[experimental] BN (cubic, F-43m, Z = 4): volume of the unit cell = 47.12 Å³, or 5.89 Å³ per atom
[experimental] VSe (NiAs type, P63/mmc, 4 atoms per cell, composition may deviate from nominal): volume of the unit cell = 66.37 Å³, or 16.59 Å³ per atom
[experimental] Eu2In (orthorhombic Co2Si-type, Pnma, Z = 4, 300 K, Pnma setting, powder XRD): volume of the unit cell = 429.1 Å³, or 35.75 Å³ per atom
[experimental] SiSnPd5 (P4/mmm, 7 atoms per cell, cell quoted from ICSD entry 649621): volume of the unit cell = 108.6 Å³, or 15.51 Å³ per atom
[experimental] Hg2P3Br (Pbcn, 24 atoms per cell): volume of the unit cell = 558.2 Å³, or 23.26 Å³ per atom
[experimental] PdH (Fm-3m, 8 atoms per cell, powder, 100 K, X-ray diffraction): volume of the unit cell = 68.67 Å³, or 8.58 Å³ per atom
[experimental] Dy2Ni2Sn (P4/mbm, Z = 2, single crystal, single-crystal X-ray diffraction): volume of the unit cell = 196.9 Å³, or 19.69 Å³ per atom
[experimental] PuS (NaCl type, Fm-3m, 8 atoms per cell): volume of the unit cell = 170 Å³, or 21.25 Å³ per atom